Compound	Space group	Case	Theory	Result	measured
K2NiCl6	R-3m	-	DFT-HSE06	theoretical least direct gap 1.73 eV	-
tetragonal ordered CdS0.5Se0.5	No. 115	-2.4% biaxial strain in the (001) plane	revTPSS	electron effective mass 0.10 m_e	-
monoclinic RbNaCoO3	No. 15	-	r²SCAN+U	volume 14.1 Å³/atom	-
CuAuH2S2	P2/c	-	r²SCAN+D4	lowest optical vibration at Γ 23 cm⁻¹; highest vibration at Γ, with the longitudinal shift 2497 cm⁻¹	-
rock-salt calcium monoselenide	No. 225	-	HSE06@PBE	theoretical smallest direct gap 4.125 eV	smallest direct gap 4.9 eV (at an unstated temperature)
monoclinic RbMoBr4	No. 15	-	DFT-r2SCAN	density 4.30 g/cm³; energy above competing phases 45 meV/atom; cohesive energy 3.14 eV/atom	-
orthorhombic MgTeO4	No. 65	temperature: 300	Boltzmann equation in PET-MAD (on a structure that the potential relaxed and DFT didn't)	free path beyond which half of the heat is carried at 300 K by the Boltzmann equation in a learned potential 60.7 nm	-
cubic rubidium hexachlorostannate(IV) (Rb2SnCl6)	No. 225	-	r²SCAN+rVV10	density 3.32 g/cm³; energy above competing phases -165 meV/atom; cohesive energy 3.28 eV/atom	-
orthorhombic NaPdGa	No. 62	-	DFT-r2SCAN	energy above competing phases 26 meV/atom; states at Fermi level 0.33 per eV per atom	-
tetragonal HfNbN	No. 129	-	DFT-PBEsol	theoretical band gap 0.00 eV	-
monoclinic Sc5InN6	No. 12	-	RPBE	hole mass (harmonic mean over directions) 0.402 m_e	-
rhombohedral yttrium oxide chloride (YOCl)	No. 166	-	r²SCAN+D4	magnetic moment 0.00 μB/atom	-